## V3Ir4Al8 (Pm-3m)
DFT (r2SCAN) results
magnetization: 0.40 T
spin polarisation at the Fermi level: 44 %

## O10 P2 Sr1 V2 (Fdd2, orthorhombic)
r2SCAN+U and HSE06 results
longitudinal e_max: 0.77 C/m2
longitudinal d_max: 4.2 pC/N
maximum shear piezoelectric coefficient d: 7.2 pC/N
magnitude of the hydrostatic piezoelectric coefficient d_h: 3.9 pC/N
effective g_33 along the optimum direction: 41.7 mV m/N
max. thickness-mode k²: 2.4 %

## Co3Ir (Pm-3m)
DFT (r2SCAN) results
Co 3d projected DOS at the Fermi level (states/eV per Co atom): 0.72
Ir 5d projected DOS at the Fermi level (states/eV per Ir atom): 0.68

## beta-beryllium oxide, biaxially strained by +2% in the (100) plane
mBEEF results
harmonic mean of the directional hole effective masses: 2.566 mₑ
median ħω of optical transitions: 15.21 eV
strain energy E_s: 7.525 meV per atom
average in-plane stress (tensile positive): 8.712 GPa

## Cr1 Ta12 (R3̄m, rhombohedral)
DFT (r2SCAN) results
hyperbolic window width: 0.00 eV
avg. Im ε_inter for λ from 800 to 2500 nm: 45

## monazite-type bismuth phosphate, oxygen interstitial
hybrid DFT (HSE06) results
(2+/0) defect level above the top of the valence band: 1.13 eV
(2+/0) defect level below the bottom of the conduction band: 4.20 eV
(0/2-) defect level above the top of the valence band: 2.77 eV
(0/2-) defect level below the bottom of the conduction band: 2.56 eV

## ordered MgS₀.₂₅Te₀.₇₅ (P3m1, trigonal)
PBEsol+U results
harmonic mean of the directional hole effective masses: 0.508 mₑ

## C₂H₆N₁₀O₂ (P1̄, triclinic), biaxially strained by +2% in the (001) plane
optB86b-vdW results
remark: doubtful
harmonic mean of the directional hole effective masses: 5.077 mₑ

## Ru4 W1 (I4/m, tetragonal)
hybrid DFT (HSE06) results
incompressibility: 346 GPa

## KLiSO₄ (lithium potassium sulfate) (P31c, trigonal)
DFT (r2SCAN) results
square root of the per-axis mean-square displacement (MSD) of K at 0 K: 0.064 Å
square root of the per-axis mean-square displacement (MSD) of Li at 0 K: 0.082 Å
square root of the per-axis mean-square displacement (MSD) of S at 0 K: 0.046 Å
square root of the per-axis mean-square displacement (MSD) of O at 0 K: 0.074 Å

## amorphous Hf₀.₅₇Si₀.₄₃O₁.₆₆N₀.₂₂₆
r2SCAN+rVV10 results
remark: a learned potential made the glass
amorphous limit of thermal conductivity (Cahill–Pohl) at 300 K: 0.94 W m⁻¹ K⁻¹
Cahill-Pohl minimum thermal conductivity at high temperature: 1.0 W m⁻¹ K⁻¹
longitudinal elastic wave speed: 4.85 km s⁻¹
shear-wave velocity V_S: 2.68 km s⁻¹

## Ge2 Li1 N3 (Cmc2₁, orthorhombic)
G0W0 with spin-orbit coupling results
theoretical E_gap: 4.78 eV
measured: optical gap = 3.9 eV (at room temperature, by diffuse reflectance, on a powder)

## Hf5 N6 Y1 (C2/m, monoclinic)
DFT (r2SCAN) results
theoretical E_gap: 0.00 eV

## As₂Se₃ (arsenic triselenide) (R3̄m, rhombohedral)
HSE06 + spin-orbit coupling results
intrinsic electrical conductivity divided by the relaxation time at 600 K: 0.0064 ×10¹⁸ per Ω m s
intrinsic electrical conductivity divided by the relaxation time at 900 K: 0.14 ×10¹⁸ per Ω m s

## InOBr/HfSSe bilayer
r2SCAN+rVV10 results
interlayer adhesion energy: 11.1 meV/Å²
d_interlayer: 3.45 Å
interface dipole Δ: -0.0422 eV

## Ir1 Ni2 (Cmcm, orthorhombic)
DFT (r2SCAN) results
imaginary part of the dielectric constant due to interband transitions at 3 eV: 18
imaginary part of the dielectric constant due to interband transitions at 5 eV: 4.9

## Br1 Mg1 S2 Sb1 (C2/m, monoclinic)
r2SCAN+rVV10 results
electron effective mass m_e* along the b direction: 0.20 mₑ
electron effective mass at 22° from c*: 0.96 mₑ
m_e* at 14° from [101̄]: 6.2 mₑ

## Co1 Ir3 Ti4 (I4/mmm, tetragonal)
r2SCAN + spin-orbit coupling results
orbital moment per Ti atom (M ∥ a): -0.007 μB
orbital moment per Co atom (M ∥ a): 0.044 μB

## Sc₂S₃ (scandium(III) sulfide) (R3̄, rhombohedral)
DFT (r2SCAN) results
conduction-band density-of-states effective mass: 6.5 mₑ
300 K effective density of conduction-band states N_C: 4.2e+20 per cm³
energy separation to the next conduction band: 0.28 eV
hole effective mass: 0.68 mₑ
hole density-of-states effective mass: 1.3 mₑ
effective valence band density of states (300 K): 3.8e+19 per cm³

## In1 Mg1 Sr2 (Cmcm, orthorhombic)
DFT (r2SCAN) results
volume per atom: 34.8 Å³ per atom

## Fe1 Mo2 Te4 (P1̄, triclinic)
hybrid DFT (HSE06) results
volume per atom: 24.6 Å³ per atom

## Ge1 Ir3 Pu2 (R3̄m, rhombohedral)
DFT (r2SCAN) results
volume per atom: 17.9 Å³ per atom

## Cu4TiSe4 (I-42m)
DFT (r2SCAN) results
remark: signs depend on the cell's orientation
electronic contribution to the electro-optic coefficient r63: 4.85 pm/V
electronic contribution to the electro-optic coefficient r41: 4.74 pm/V

## Ca1 Cs1 F6 Sc1 (Imma, orthorhombic)
DFT (r2SCAN) results
E above hull: 36 meV per atom
cohesion energy: 5.32 eV atom⁻¹
mass density: 3.21 g/cm3

## Cr2 O14 P4 Sr1 (P1̄, triclinic)
r2SCAN+U results
theoretical E_gap: 3.01 eV

## Li2AuSn2 (I41/amd)
DFT (r2SCAN) results
imaginary part of the dielectric constant due to interband transitions at 3 eV: 16
imaginary part of the dielectric constant due to interband transitions at 5 eV: 5.3

## C11H12O6 (P-1)
r2SCAN+rVV10 results
elastic modulus c44: 6.5 GPa
elastic modulus c55: 9.5 GPa
elastic modulus c66: 4.3 GPa
elastic modulus c14: 2.1 GPa
elastic modulus c15: -4.3 GPa
elastic modulus c16: -3.4 GPa

## Sr2O(CN2) (R-3m), interstitial N
r2SCAN with HSE06 band edges results
(+/0) defect level above the top of the valence band: 1.51 eV
donor ionization energy (+/0): 3.40 eV
acceptor ionization energy (0/-): 2.17 eV
(0/-) defect level below the bottom of the conduction band: 2.74 eV

## O3-type sodium chromium disulfide (R3̄m, rhombohedral), at a temperature of 600 K
DFT (r2SCAN) results
a-axis lattice thermal conductivity: 5.5 W m⁻¹ K⁻¹
lattice contribution to the b-axis thermal conductivity: 5.5 W m⁻¹ K⁻¹
lattice part of the thermal conductivity along c: 1.8 W m⁻¹ K⁻¹

## Ca3CrN3 (P63/m)
DFT (r2SCAN) results
size of the Cr NMR quadrupolar coupling C_Q: 49.7 MHz
highest Cr NQR frequency: 24.8 MHz
V_zz(N): 3.61 ×10²¹ V/m²
asymmetry parameter of the electric field gradient at N: 0.48
size of the N NMR quadrupolar coupling C_Q: 1.79 MHz
highest N NQR frequency: 1.55 MHz

## Cl4 Gd4 Os1 (C2/c, monoclinic)
r2SCAN+rVV10 results
avg. Bader vol. (Gd): 19.4 Å³
avg. Bader vol. (Os): 33.4 Å³
avg. Bader vol. (Cl): 29.9 Å³

## CaGdAgF6 (P-6)
DFT (r2SCAN) results
E above hull: 0.0 meV per atom
cohesion energy: 5.23 eV atom⁻¹
mass density: 6.01 g/cm3